With DFT-r2SCAN, we obtain for LiGaH$_4$ (space group I4$_1$/a) a V/N of 9.8 Å3/atom.
With r²SCAN+rVV10, we obtain for LiBiCl4 (space group Cmmm) a V/N of 25.8 Å3/atom.
Calculations on beta-LiAl (space group Fd-3m) (+1.5% uniaxial strain along [111]) with PW91 yield a V/N of 16.3 Å3/atom.
With DFT-r2SCAN, we obtain for Be2VN3 (space group Cc) a V/N of 8.7 Å3/atom.
With MACE-MPA-0 (machine-learned potential), we obtain for C15 ZrW$_2$ (+1% biaxial strain in the (110) plane) a V/N of 19.0 Å3/atom. As measured, unstrained ZrW2 (Fd-3m) has a volume of 18.51 Å³/atom (diffraction).
Calculations on LaAlPb (space group I4$_1$md) with DFT-r2SCAN yield a V/N of 28.2 Å3/atom.
Calculations on KNiO$_2$ (space group P2$_1$/c) with r²SCAN+U yield a V/N of 11.7 Å3/atom.
Calculations on zinc-blende BN (at 16 GPa) with r²SCAN+D3(BJ) yield a V/N of 5.6 Å3/atom. As measured, BN (F-43m) at ambient pressure has a volume of 5.91 Å³/atom (diffraction).
Calculations on MnScTiO4 (space group C2/m) with r²SCAN+U+rVV10 yield a V/N of 11.9 Å3/atom.
With DFT-r2SCAN, we obtain for Bi$_2$Se$_3$ (space group C2/m) a V/N of 32.0 Å3/atom. When Bi2Se3 (R-3m) is measured, the volume is 28.38 Å³/atom (diffraction).
Calculations on tetragonal TlSe with DFT-r2SCAN yield a V/N of 29.4 Å3/atom. Experimentally, it has a volume of 28.02 Å³/atom (diffraction).
With r²SCAN+rVV10, we obtain for InCsSBr2 (space group P2_1/c) a V/N of 36.1 Å3/atom.